Computed values

cubic perovskite YAlO3 in Pm-3m by PBEsol -> lowest optical phonon at the zone centre (negative if imaginary) -81.55 cm⁻¹, mean electronic relative permittivity 4.682 [observed: YAlO3 (orthorhombic distorted perovskite (Pbnm), Pnma): electronic permittivity 3.677 (single crystal, along a, 300 K, spectroscopic ellipsometry)]